Computed values

As measured, AlNbO4 (C2/m) has a heat capacity of 98.88 J/(mol K) (polycrystal, 273 K, DSC).
Q: What does DFT (PBEsol) give for AlNbO4 (P2/c, No. 13)?
A: The lowest q = 0 optical phonon frequency ν_opt (minus sign if imaginary) is 153.8 cm-1, the average ε_∞ is 5.046, the average linear CTE at 300 K is 4.323 ×10⁻⁶ K⁻¹, the overall Grueneisen parameter (T = 300 K) is 0.899, the constant-pressure heat capacity (Cp) at 300 K is 106.32 J/(mol K) and the S(298.15 K) is 86.16 J/(mol K).

Q: What does DFT (r2SCAN) give for InN3Sc2 (P2/m, No. 10)?
A: The lowest q = 0 optical phonon frequency ν_opt (minus sign if imaginary) is 120.1 cm-1, the average linear CTE at 300 K is 8.406 ×10⁻⁶ K⁻¹, the overall Grueneisen parameter (T = 300 K) is 1.863, the constant-pressure heat capacity (Cp) at 300 K is 119.64 J/(mol K) and the S(298.15 K) is 111.60 J/(mol K).

Q: What does DFT (r2SCAN) give for BBaF2InO3 (P63/m, No. 176)?
A: The 50 K vibrational entropy is 22.4 J/(mol K), the 100 K vibrational entropy is 64.0 J/(mol K), the 200 K vibrational entropy is 136.0 J/(mol K), the 298 K vibrational entropy is 191.2 J/(mol K), the 600 K vibrational entropy is 306.4 J/(mol K) and the 1000 K vibrational entropy is 400.8 J/(mol K).

Task: estimate the DFT (r2SCAN) result for Na2O3Pd (C2/m, No. 12).
Answer: 50 K vibrational entropy 4.2 J/(mol K), 100 K vibrational entropy 21.0 J/(mol K), 200 K vibrational entropy 67.8 J/(mol K), 298 K vibrational entropy 109.8 J/(mol K), 600 K vibrational entropy 201.6 J/(mol K) and 1000 K vibrational entropy 274.8 J/(mol K)

Q: What does DFT (r2SCAN) give for CaNiPt (Imma, No. 74)?
A: The distance to the convex hull is 0.0 meV per atom, the cohesive energy per atom is 4.80 eV/atom, the density of states at the Fermi energy is 0.88 per eV per atom, the γ_bare is 6.24 mJ/(mol K²), the crystal density is 9.69 g/cm^3 and the formation energy per atom including spin-orbit coupling is -0.653 eV/atom.

Q: What does DFT (r2SCAN) give for La2Rh4Sb3Sc (P-4m2, No. 115)?
A: The distance to the convex hull is 44 meV per atom, the cohesive energy per atom is 5.14 eV/atom, the density of states at the Fermi energy is 0.63 per eV per atom, the γ_bare is 14.9 mJ/(mol K²), the crystal density is 8.46 g/cm^3 and the formation energy per atom including spin-orbit coupling is -1.006 eV/atom.

Task: estimate the r2SCAN+U result for CaCrO10Si4 (P4/ncc, No. 130).
Answer: 50 K vibrational entropy 19 J/(mol K), 100 K vibrational entropy 66 J/(mol K), 200 K vibrational entropy 168 J/(mol K), 298 K vibrational entropy 258 J/(mol K), 600 K vibrational entropy 470 J/(mol K) and 1000 K vibrational entropy 654 J/(mol K)

Task: estimate the r2SCAN+U result for CaO9W3 (P21/m, No. 11).
Answer: distance to the convex hull 19 meV per atom, density of states at the Fermi energy 0.11 per eV per atom, γ_bare 3.4 mJ/(mol K²), crystal density 7.50 g/cm^3 and electronic density of states N(E_F) with SO coupling 0.12 per eV per atom

Q: What does DFT (r2SCAN) give for CuSc6Zn3 (P21/m, No. 11)?
A: The distance to the convex hull is 55 meV per atom, the cohesive energy per atom is 3.51 eV/atom, the density of states at the Fermi energy is 0.77 per eV per atom, the γ_bare is 18.2 mJ/(mol K²) and the crystal density is 4.54 g/cm^3.

Task: estimate the DFT (r2SCAN) result for BIn2Ir2 (Immm, No. 71).
Answer: distance to the convex hull 0.0 meV per atom, cohesive energy per atom 5.34 eV/atom, density of states at the Fermi energy 0.29 per eV per atom, γ_bare 3.45 mJ/(mol K²), crystal density 13.02 g/cm^3 and formation energy per atom including spin-orbit coupling -0.267 eV/atom

Q: What does PBEsol+DMFT give for MgNi4Sc (F-43m, No. 216)?
A: The electronic heat capacity coefficient is 12.186 mJ/(mol K²).

Q: What does PET-MAD, by thermodynamic integration give for Hf2B3 (Cmcm)?
A: The melting temperature from a universal interatomic potential is 3239 K, the latent heat of fusion (universal MLIP) is 311.5 kJ/mol and the relative volume change upon melting from a universal machine-learning interatomic potential is 13.9 %.